Experimentally, SrSiO3 (Pm-3m) has a bulk modulus of 211 GPa (diamond-anvil cell P-V data). Experimentally, SrSiO3 (monoclinic, C2/c) has a density of 3.65 g/cm³.
Q: What does r²SCAN give for strontium metasilicate (Pm-3m)?
A: The shear modulus is 164 GPa, the Young's modulus is 397 GPa, the Poisson ratio is 0.21, the density is 5.55 g/cm³, the hydrostatic bulk modulus is 229 GPa and the universal anisotropy index is 1.1.

Q: What does MACE-MPA-0+D3(BJ) (machine-learned potential) give for IrAgS2 (P-3m1)?
A: The volume is 17.3 Å³/atom.